Calculated properties

Calculations on Rh2Si3Se3 in R-3, no. 148 with r2SCAN+rVV10 yield a cell volume per atom of 18.5 Å³ per atom.

With HSE06, we obtain for a (110)-oriented SrO2 surface in I4/mmm, no. 139 (SrO2 termination above SrO2, from the bulk band edges) a surface IP of 4.49 eV.

With r2SCAN+rVV10, we obtain for rhombohedral ZnTiO3(10-14) covered by cubic CsBr(110) a work of separation W_sep of 0.49 J m⁻², a shortest film–substrate distance of 2.58 Å and an interfacial dipole of -1.52 eV.

Calculations on Cs3Zn2PaO6 in P-3m1 with HSE06 yield a theoretical smallest direct gap of 3.92 eV, a theoretical band gap including spin-orbit coupling of 3.53 eV and a theoretical minimum direct band gap with spin-orbit coupling of 3.93 eV.

Calculations on Cu0.9Hf0.1 glass with r2SCAN (remark: a learned potential made the glass; some cells are partly ordered; this method failed its lab check) yield a thermal conductivity at 600 K of 17.1 W/m·K.

With r2SCAN, we obtain for Ca2Zn3Sn6 in Cmcm, no. 63 a ρλ product along the least favorable axis of 50.8 ×10⁻¹⁶ Ω m².

In experiments on Zr (P63/mmc), the Young's modulus is 96.6 GPa (sound velocities). In experiments on Zr (hcp, P63/mmc), the shear modulus is 35 GPa. With r2SCAN+D4, we obtain for Zr in R-3m, no. 166 a shear modulus of elasticity of 28 GPa and a Young's modulus E of 77 GPa.

With r2SCAN+U, we obtain for K4CaPu3O12 in Im-3m, no. 229 a net magnetization of 0.23 T.

With r2SCAN, we obtain for SrLaAl3O7 in Cmm2, no. 35 a powder SHG coefficient of 0.14 pm/V, a maximum second-order NLO coefficient d for co-polarized fundamental and SH waves of 0.19 pm/V and a Miller's delta of 0.015 pm/V.

Calculations on BaNi(SeO3)2 in Pnma, no. 62 with r2SCAN+U yield a magnitude of the Ni quadrupole coupling constant of 3.54 MHz and a position of the highest-frequency peak in the nickel NQR spectrum of 1.83 MHz.

With r2SCAN, we obtain for LiSc3Al2 in Fd-3m, no. 227 (remark: the magnetic order is undecided) a maximum local magnetic moment of 0.14 μB, a net magnetization of 0.07 T, a Fermi-level spin polarization magnitude of 28 % and a lowest energy among non-FM spin configurations, referenced to FM of 2 meV per magnetic atom.

Calculations on a random solid solution of Fe1.5Co0.5B in I4/mcm, no. 140 with r2SCAN yield a mean magnitude of m_s(Fe) inside atomic spheres of 2.45 μB, a mean magnitude of m_s(Co) inside atomic spheres of 1.50 μB and a mean magnitude of m_s(B) inside atomic spheres of 0.14 μB.

Calculations on Ni3GeO5 in R-3m, no. 166 with r2SCAN+U yield a formation energy per atom of -1.51 eV per atom.

With r2SCAN shifted to the HSE06 gap, we obtain for K2TlAlF6 in R-3, no. 148 an energy at which direct absorption first reaches 1 per micrometre of 6.36 eV, a theoretical excess of the optical onset over the energy gap of 0.06 eV, an energy at which direct absorption first reaches 10 per micrometre of 6.54 eV, a direct absorption coefficient at 589 nm of 0.00 per μm and a maximum theoretical PV efficiency for a 0.5-micrometer-thick absorber (direct absorption only) of 0.0 %.

With r2SCAN+rVV10 with HSE06 band edges, we obtain for BiOI on HfNCl a CBO (BiOI − HfNCl) of -0.660 eV.

Calculations on Zn13Al2 in R-3m with r2SCAN yield a bulk modulus K of 74 GPa.

Calculations on MgMnSc4S8 in R3m, no. 160 with r2SCAN yield a maximum integrated spin magnetization within an atomic sphere of 4.33 μB.

Calculations on MoMnFe in Imma, no. 74 with r2SCAN yield a ρλ product along the least favorable axis of 14.2 ×10⁻¹⁶ Ω m² and a spin polarization of the current of 26 %.

With r2SCAN+rVV10 shifted to the HSE06 gap, we obtain for UIBrF in R3m, no. 160 a theoretical excess of the optical onset over the energy gap of 0.21 eV, an energy at which direct absorption first reaches 10 per micrometre of 2.59 eV, a direct absorption coefficient at 589 nm of 0.00 per μm and a maximum theoretical PV efficiency for a 0.5-micrometer-thick absorber (direct absorption only) of 13.5 %.

With r2SCAN, we obtain for NbRhIn in Immm, no. 71 a cell volume per atom of 17.1 Å³ per atom.

Calculations on B2PAs in P-4m2, no. 115 (pressure: 16 GPa) with PET-MAD-S 1.6 (machine-learned potential) yield an average lattice thermal conductivity at 300 K of 554.8 W/m·K, a κ_ph(300 K) perpendicular to the c axis of 600.8 W/m·K, a lattice contribution to the c-axis thermal conductivity at 300 K of 462.7 W/m·K and a lattice thermal conductivity (κ_xx + κ_yy + κ_zz)/3 at 300 K with one isotope per element of 605.1 W/m·K.

Calculations on FrRbK2OBr2 in I4mm, no. 107 with PBEsol yield a lowest zone-centre optic mode frequency (negative when imaginary) of 33.05 1/cm.

With r2SCAN, we obtain for LaNiRhSnAs in P4/nmm, no. 129 a density of states at the Fermi level of 0.74 per eV per atom.

With HSE06, we obtain for C12H14N4O4Zn in C2/c, no. 15 a theoretical smallest direct gap of 4.71 eV and a theoretical band gap including spin-orbit coupling of 4.68 eV.

Calculations on orthorhombic MnCoSi with r2SCAN yield an absorption cross section per unit volume of a small sphere in water from 400 to 700 nm of 14 μm²/μm³ and an absorption cross section per unit volume of a small sphere in water from 700 to 1350 nm of 3.8 μm²/μm³.

Calculations on Ba3Sb in Pnma, no. 62 with r2SCAN+rVV10 yield an elastic constant C44 of 8.8 GPa, an elastic constant C55 of 13.3 GPa and an elastic constant C66 of 13.7 GPa.

Calculations on Cr2(SO4)3 in R-3, no. 148 with r2SCAN+U yield a bulk modulus K of 64 GPa.

Calculations on Cs2SrMgAs2 in P-4m2, no. 115 with HSE06 yield a theoretical bandgap of 1.66 eV.

Calculations on CaAgF4 in I4/mcm with HSE06 yield a theoretical smallest direct gap of 3.22 eV.

Calculations on a (021)-oriented CsUVO6 surface in P2_1/c, no. 14 (a half-occupied layer of O termination above Cs, from the bulk band edges) with HSE06 yield a surface electron affinity of 3.26 eV.

With r2SCAN, we obtain for LaAu3Ga2 in C2/m a density of states at the Fermi level with spin-orbit coupling of 0.43 per eV per atom.

Calculations on AgIrS2 in P2_1/m, no. 11 with r2SCAN yield a 1D u_rms(Ag) at 0 K of 0.053 Å, a 1D u_rms(Ir) at 0 K of 0.026 Å and a 1D u_rms(S) at 0 K of 0.043 Å.